DFT (r2SCAN) gives ZrRh (space group No. 62) an atomic volume of 18 Å³ per atom. Experimentally, ZrRh (Pnma) has a volume of 19.66 Å³/atom (diffraction). DFT (r2SCAN) gives ThNi2H6 (space group P-62m) an atomic volume of 8 Å³ per atom. DFT (r2SCAN) predicts that HgMoO4 (mercury(II) molybdate) (space group No. 13) has an atomic volume of 13 Å³ per atom. In the lab, HgMoO4 (C2/c) shows a volume of 13.58 Å³/atom (diffraction). r²SCAN+U+rVV10 gives Cu2O3 (copper(III) oxide) (space group No. 167) an atomic volume of 9 Å³ per atom. DFT (r2SCAN) gives a configurationally random alloy of Al0.25Sc0.75F3 (space group No. 167) an atomic volume of 14 Å³ per atom. DFT (r2SCAN) gives SrCu6F8 (space group No. 148) (biaxial ε_∥ = +1.5%, (0001) plane) an atomic volume of 13 Å³ per atom. DFT (r2SCAN) predicts that Ba2Ga5Sn3 (space group No. 15) has an atomic volume of 26 Å³ per atom. DFT (r2SCAN) gives Pd2AgAl (space group No. 139) an atomic volume of 15 Å³ per atom. DFT (r2SCAN) gives B2 HfCo an atomic volume of 16 Å³ per atom. In experiments on it, the volume is 15.84 Å³/atom (diffraction). GFN1-xTB (tight binding) gives zinc-blende BeSe (space group F-43m) (-2% biaxial strain in the (111) plane) an atomic volume of 16 Å³ per atom. DFT (r2SCAN) gives MgHf (space group No. 166) an atomic volume of 23 Å³ per atom. DFT (r2SCAN) gives La4MgAg3 (space group Pmmm) an atomic volume of 29 Å³ per atom.